In3Ag4Ca2 (P-3m1) | r2SCAN meta-GGA | resistivity times mean free path along worst axis: 25.4 ×10⁻¹⁶ Ω m²
Sn3La4GeO14 (R-3m), temperature: 300 | Boltzmann equation in PET-MAD, on a structure that the potential relaxed and DFT didn't | share of the lattice thermal conductivity that is tunnelling between modes at 300 K by the Boltzmann equation in a learned potential: 11.00 % | share of the heat-carrying phonons' scattering that is by four-phonon collisions at 300 K by the Boltzmann equation in a learned potential: 10.0 % | free path beyond which half of the heat is carried at 300 K by the Boltzmann equation in a learned potential: 32.2 nm | lattice thermal conductivity along a at 300 K by the Boltzmann equation in a learned potential: 3.96 W/(m K) | lattice thermal conductivity along b at 300 K by the Boltzmann equation in a learned potential: 3.96 W/(m K) | lattice thermal conductivity along c at 300 K by the Boltzmann equation in a learned potential: 5.49 W/(m K)
ordered Mg0.5Zn0.5O (R-3m) | r2SCAN meta-GGA | shear modulus: 92 GPa | Young's modulus: 236 GPa
ZrAl2MgN4 (Pc) | r2SCAN meta-GGA | energy of formation: -1.52 eV per atom
Co2TeO3F2 (Pnma) | r2SCAN+U | field gradient Vzz (F): -5.58 ×10²¹ V/m² | field gradient's asymmetry (F): 0.60
TlIO3 (R3m) | r2SCAN meta-GGA (remark: without LO-TO splitting) | top optical phonon: 748 cm⁻¹
Mo2O3F (Cmcm) | r2SCAN+U | net moment: 0.83 μB per atom
Ga3CuSc4 (R-3m) | r2SCAN meta-GGA | electrons per atom (filled shells, Ga 4p): 2.6 | band centre from the Fermi level (filled shells, Ga 4p): -2.46 eV
Ge0.25Si0.75–Ge0.09375Si0.90625 heterointerface on a (001) Ge0.09375Si0.90625 substrate | HSE06+SOC | electron barrier from the first layer into the second: -0.0632 eV | hole barrier from the first layer into the second: 0.163 eV | computed first layer's gap: 0.980 eV | computed second layer's gap: 1.08 eV
Mg3Se2S (Cc), Se self-interstitial, in the growth that favours it most | r2SCAN+rVV10 with HSE06 band edges (remark: further charges may be stable) | formation energy with Fermi level at valence band top (charge +3): 0.35 eV | formation energy with Fermi level at valence band top (charge +2): 0.00 eV | formation energy with Fermi level at valence band top (charge +1): 0.97 eV | formation energy with Fermi level at valence band top (charge 0): 1.75 eV
ordered Hf1.5Ti1.5In (Pmmm) | r2SCAN meta-GGA | elastic constant (C44): 74.7 GPa | elastic constant (C55): 82.3 GPa | elastic constant (C66): 87.2 GPa
CoPt8 (I4/mmm), +0.75% biaxial strain in the (001) plane | r2SCAN meta-GGA | lowest optical phonon at the zone centre (negative if imaginary): 86.46 cm⁻¹
Zn2MnBa2As2O2 (I4/mmm), +1% biaxial strain in the (001) plane | r2SCAN meta-GGA | lowest optical phonon at the zone centre (negative if imaginary): 60.11 cm⁻¹
Mg2CuIn (I4/mmm) | r2SCAN meta-GGA | wavelength (dip in reflectance): 670 nm | reflectance (dip in reflectance): 77 %
NiBi2O6 (P42/mnm) | r2SCAN+U | net moment: 0.00 μB per atom
Sr3Mg4Pd4 (Immm) | r2SCAN meta-GGA | permittivity at 633 nm (ε1): -8.5 | permittivity at 633 nm (ε2): 11
amorphous Ge24Se55Te21 | r2SCAN+rVV10 (remark: a learned potential made the glass; this method failed its lab check; its conductivities tend to be low) | Allen-Feldman thermal conductivity (600 K): 0.132 W/(m K)
CuNiLaSi2 (I-4m2), on the lattice of ZrNiCuSi2 | DFT (PBEsol) | resistivity times mean free path, ρλ (along c): 10.30 10⁻¹⁶ Ω m²
Rb2Si2S5 (C2/c) | r2SCAN+rVV10 shifted to the HSE06 gap | refractive index at 589 nm (at 33° from a): 2.03 | refractive index at 589 nm (along b): 2.04 | refractive index at 589 nm (at 50° from c): 2.05
SnGeSi4 (I-4m2) | r2SCAN0 | computed band gap: 1.61 eV
Sn3RuCa2 (P63/mmc), recoil-free γ-ray resonance absorption by ruthenium-99 | r2SCAN meta-GGA | isomer shift against Ru metal (Ru): -0.68 mm/s | quadrupole coupling (Ru): 0.28 mm/s | field gradient Vzz (Ru): 3.60 ×10²¹ V/m² | field gradient's asymmetry (Ru): 0.00
Ga4Mo2Y (I4/mmm) | r2SCAN meta-GGA | nearest neighbours (Ga–Ga): 2.55 Å | nearest neighbours (Mo–Mo): 2.69 Å | nearest neighbours (Y–Ga): 2.87 Å
ZrNi2Ge2 (P4/nmm), Al-for-Ge substitution (5-fold site), 1 in 16 | HSE06 hybrid DFT (remark: doubtful: it relaxed to a cell whose proportions differ from the given one's by over 8%) | substitution energy: 0.27 eV
amorphous S50Te26Ge24 | r2SCAN+rVV10 (remark: a learned potential made the glass) | mean Born charge (Ge): 2.66 e | mean Born charge (S): -1.40 e | mean Born charge (Te): 0.24 e
Rh9Fe2Mn (P4/mmm) | r2SCAN meta-GGA | volume: 13.6 Å³ per atom
2H-tungsten disulphide (P63/mmc), +1.5% biaxial strain in the (0001) plane | vdW-DF3-opt2 | volume: 18.3 Å³ per atom [experiment: unstrained WS2 (P63/mmc): volume = 17.68 Å³/atom (diffraction)]
BiAsO4 (P21/c) | r2SCAN+rVV10 | volume: 13.3 Å³ per atom [experiment: volume = 13.35 Å³/atom (diffraction)]
alpha-calcium digermanide | r2SCAN+SOC (remark: The undoped crystal's own electrons and holes change the coefficient by 10 μV/K or more up to 10²⁰ per cm³ at 300 K, up to 10²⁰ at 600 K and up to 10²⁰ at 900 K, and the second set's often at heavier doping and lower temperature too. Those values, of which some even have their sign reversed, hang on the overlap, and on giving electrons and holes the same relaxation time. r2SCAN can close a real gap. HSE06 gives these bands no gap) | undoped conductivity over relaxation time (a, 300 K): 48 ×10¹⁸ per Ω m s | undoped conductivity over relaxation time (a, 600 K): 50 ×10¹⁸ per Ω m s | undoped conductivity over relaxation time (a, 900 K): 54 ×10¹⁸ per Ω m s | undoped conductivity over relaxation time (c, 300 K): 41 ×10¹⁸ per Ω m s | undoped conductivity over relaxation time (c, 600 K): 42 ×10¹⁸ per Ω m s | undoped conductivity over relaxation time (c, 900 K): 45 ×10¹⁸ per Ω m s
švenekite (calcium dihydrogen arsenate), (1-10) facet, H termination above O, from the bulk band edges | r2SCAN meta-GGA | surface electron affinity: 2.91 eV
Zn(0001) on top of Hf-terminated orthorhombic perovskite-structured SrHfO3(010) | r2SCAN+rVV10 with HSE06 band edges | electron barrier: 2.28 eV
ZnCoO(PO4) (P-1) | r2SCAN+U | Neel temperature: 15 K | mean field temperature: 31 K | Curie Weiss temperature: 11 K | magnon bandwidth: 14 meV | fastest magnon speed: 0.86 km/s | slowest magnon speed: 0.35 km/s
PtNiSi2 (P21/m) | r2SCAN meta-GGA | mean interband ε2 from 800 to 2500 nm: 19